α-Fe: theory against experiment

Plasma energy: calculated: GGA-PBEsol 6.981 eV; r²SCAN+rVV10 6.926 eV; GGA-PBE 6.7 eV; LAK 7.465 eV; RPBE 6.377 eV; r²SCAN 6.99 eV | experiment: 4.09 eV (by Drude fit to optical constants)
Volume: calculated: PBE0 12.31 Å³/atom; GGA-PBE 11.4 Å³/atom; revPBE 11.62 Å³/atom; HSE 12.34 Å³/atom; MEAM (force field) 11.74 Å³/atom; SevenNet-0 (machine-learned potential) 11.52 Å³/atom; r²SCAN 11.75 Å³/atom; DFT-LDA 10.47 Å³/atom; optB88-vdW 11.23 Å³/atom; B3LYP 12.47 Å³/atom; revPBE+D3 11.02 Å³/atom; EAM (force field) 11.77 Å³/atom; CHGNet 0.3.0 (machine-learned potential) 11.54 Å³/atom; RPBE 11.79 Å³/atom | experiment: 11.70 Å³/atom (8 K, diffraction)
Longitudinal speed of sound: calculated: r²SCAN 5.832 km/s; revPBE+D3 6.42 km/s; DFT-LDA 6.796 km/s; PBE+D3 6.42 km/s; GGA-PBE 6.117 km/s; GGA-PBEsol 6.513 km/s; BLYP 5.71 km/s; RPBE 5.799 km/s; MACE-MPA-0 (machine-learned potential) 6.57 km/s; SevenNet-0 (machine-learned potential) 4.593 km/s; CHGNet 0.3.0 (machine-learned potential) 4.226 km/s; optB86b-vdW 6.37 km/s; AM05 6.27 km/s; SCAN 5.077 km/s | experiment: 5960 m/s, or 5.96 km/s (298 K, Armco iron); 5.85 km/s (293 K, isotropic solid); 5900 m/s, or 5.9 km/s (298 K); 5950 m/s, or 5.95 km/s (298 K, electrolytic iron)
Heat capacity at 300 K: calculated: r²SCAN, quasi-harmonic to first order, at constant pressure, with the electrons' part, if any 23.8 J/(K mol Fe); r²SCAN 23.8 J/(K mol Fe) | experiment: 25.7 J/(mol K) (heat capacity, bcc, 293 K); 25.1 J/(mol K) (heat capacity, α, bcc, 298 K)
Lattice thermal conductivity at 300 K: calculated: r²SCAN 120 W/(m K) | experiment: 81 W/(m K) (thermal conductivity, bcc, 293 K); 78 W/(m K) (thermal conductivity, α); 75 W/(m K) (thermal conductivity, bcc, 298 K); 80.2 W/(m K) (thermal conductivity, bcc, 298 K)